formula	symmetry	system	theory	remark	highest phonon wavenumber at q = 0 (without LO–TO splitting) [1/cm]	expt.
scheelite-type BaMoO₄	-	-	r²SCAN	without LO-TO splitting	902	highest zone-centre phonon 892 cm⁻¹ (spontaneous Raman)
NiCuIn	Amm2, orthorhombic	-	HSE06	without LO-TO splitting	264	-
NaAgF₂	P2₁/m, monoclinic	+2% [100] uniaxial strain, lateral dimensions fixed	PBEsol	without LO-TO splitting	293	-
TiVS2Se2	P-3m1	-	r2SCAN+rVV10	without LO-TO splitting	398	-
Mg2Pd	I4/mmm	on the lattice of Ti2Pd	PBEsol	without LO-TO splitting	356	-
YPd₂Al	P6₃/mmc, hexagonal	+2.25% shear deformation between [112̄0] and [11̄00]	r²SCAN	without LO-TO splitting	295	-
Mg₆S₅Se	P3̄m1, trigonal	-	MACE-MPA-0 (machine-learned potential)	without LO-TO splitting	392	-
Cd₂SnS₂Te	P3m1, trigonal	in the Pb₂SnS₂Te lattice	PBEsol	without LO-TO splitting	229	-
FePdNi	Amm2, orthorhombic	-	SevenNet-l3i5 (machine-learned potential)	without LO-TO splitting	275	-
In5AlN6	Cmmm	-	r²SCAN	without LO-TO splitting	605	-
CuMg₃O₄	Pm3̄m, cubic	-	r²SCAN	has imaginary modes; without LO-TO splitting	540	-
BaCaSbF	P4/nmm, tetragonal	-	SevenNet-l3i5+D3(BJ) (machine-learned potential)	doubtful: it relaxed to a cell whose proportions differ from the given one's by over 8%; without LO-TO splitting	229	-
V₂Os	P3̄m1, trigonal	-	PET-OMat-S (machine-learned potential)	without LO-TO splitting	286	-
Cd2SeTe	I-42d	at 1.5 GPa	PBEsol	without LO-TO splitting	192	-
Sn₆SiO₈	P6₃mc, hexagonal	-	r²SCAN	has imaginary modes; without LO-TO splitting	871	-
LaP	Fm-3m	on the lattice of AmP	PBEsol	without LO-TO splitting	244	-
GaAl₃N₄	P3m1, trigonal	at 20 gigapascals	PBEsol	without LO-TO splitting	882	-
SrAg₂S₂	P3̄m1, trigonal	-	PET-OMat-S (machine-learned potential)	without LO-TO splitting	243	-
V₂MoCr	F4̄3m, cubic	+3% equibiaxial strain in (001), other strain components zero	PBEsol	without LO-TO splitting	284	-
Nb5VMo2	C2	-3% uniaxial strain along [100]	r²SCAN	without LO-TO splitting	251	-
HgCd₄SSe₄	R3m, rhombohedral	-	PET-MAD-S 1.6 (machine-learned potential)	without LO-TO splitting	272	-
Ca3Ga3TaSi2O14	P321	-	r²SCAN	without LO-TO splitting	998	-
Mg₃ZnO₄	C2/m, monoclinic	-	PBEsol	without LO-TO splitting	550	-
Ba2Ca(BO3)2	C2/m	-	r²SCAN	without LO-TO splitting	1228	-
Cs2AgCl	R3m	-	PBEsol	without LO-TO splitting	111	-
Sr₂SnS₃F₂	Pnma, orthorhombic	-	r²SCAN	without LO-TO splitting	426	-
Ca₂AuSn	P4/mmm, tetragonal	-	PBEsol	without LO-TO splitting	193	-
MgZn₂O₃	Imm2, orthorhombic	-	r²SCAN	without LO-TO splitting	545	-
alpha-Sr₃(PO₄)₂	R3̄m, rhombohedral	-	HSE06	without LO-TO splitting	1089	highest zone-centre phonon 1071 cm⁻¹ (powder, Raman)
NiSn	P6₃/mmc, hexagonal	under uniaxial strain of -1.5% in the [0001] direction	WC	without LO-TO splitting	300	-
Co₄GeSi	P4/mmm, tetragonal	in the Pt₄GeSi lattice	MACE-MPA-0 (machine-learned potential)	without LO-TO splitting	243	-
Ag3SbF12	P-1	-	r²SCAN	without LO-TO splitting	672	-